First-principles data

Ta-Ni-Pt compound Ta₃Ni₂Pt₃ (Immm)
functional: r2SCAN
cell volume per atom: 14.8 A^3/atom

PbBaSeTe (R3m)
functional: r2SCAN
cell volume per atom: 36.1 A^3/atom

Nb3Mo3AlSn (R3)
functional: r2SCAN
cell volume per atom: 16.9 A^3/atom

Hf-Co compound Hf₂Co (I4/mcm)
functional: r2SCAN
cell volume per atom: 17.8 A^3/atom

NaAg2ScCl6 (R-3), +2% uniaxial strain along [1-100]
functional: PBEsol
cell volume per atom: 23.4 A^3/atom

Sr-Pd-Ag compound Sr₂Pd₂Ag (C2/c)
functional: HSE06
cell volume per atom: 24.9 A^3/atom

IrGa2 (P-62m)
functional: r2SCAN
cell volume per atom: 14.8 A^3/atom
measured: IrGa2 (Cmcm): volume = 15.32 Å³/atom (diffraction)

Ga₃MgGeN₅ (Cmc2₁)
functional: r2SCAN
cell volume per atom: 11.5 A^3/atom

Mg2TaPd8 (C2/m)
functional: r2SCAN
cell volume per atom: 15.3 A^3/atom

calcium zinc arsenide (CaZn₃As₃) (P6₃mc)
functional: r2SCAN
cell volume per atom: 21.4 A^3/atom

strontium zinc arsenide (SrZnAs) (C2/m)
functional: PBEsol
cell volume per atom: 24.5 A^3/atom

Ba-Au-Zn compound BaAu₂Zn₆ (P4/mmm)
functional: r2SCAN
cell volume per atom: 18.9 A^3/atom

Rb2PtH2 (R-3m)
functional: r2SCAN+rVV10
cell volume per atom: 27.5 A^3/atom

magnesium cadmium mercury sulfide (MgCdHg₂S₄) (P-4m2)
functional: vdW-DF2
cell volume per atom: 27.6 A^3/atom

titanium molybdenum silicide (TiMoSi) (Ima2)
functional: PBEsol
cell volume per atom: 14.6 A^3/atom

zinc hafnium nitride (ZnHfN₂) (P3m1)
functional: PBEsol
cell volume per atom: 11.8 A^3/atom

barium tin phosphide (Ba₄SnP) (C2/c)
functional: r2SCAN
cell volume per atom: 47.4 A^3/atom

Mn-Cu-Au compound MnCu₃Au₃ (P6₃/m)
functional: r2SCAN
cell volume per atom: 14.8 A^3/atom

lanthanum zirconium sulfide (La₂ZrS₅) (Pnma)
functional: SCAN
cell volume per atom: 22.1 A^3/atom
measured: volume = 21.71 Å³/atom (100 K, diffraction)

Na3Cr4F12 (R-3)
functional: r2SCAN+U
cell volume per atom: 13.1 A^3/atom

Hf-Rh-Ir-Sn compound HfRhIrSn (F-43m)
functional: r2SCAN
cell volume per atom: 17.0 A^3/atom

Au-Co-Sn compound Au₃CoSn₃ (R-3)
functional: r2SCAN
cell volume per atom: 20.3 A^3/atom

Ca₂N₂F (C2/c)
functional: r2SCAN
cell volume per atom: 14.8 A^3/atom

Nb-Mn-Al compound NbMn₂Al₅ (I4/mmm)
functional: r2SCAN
cell volume per atom: 14.5 A^3/atom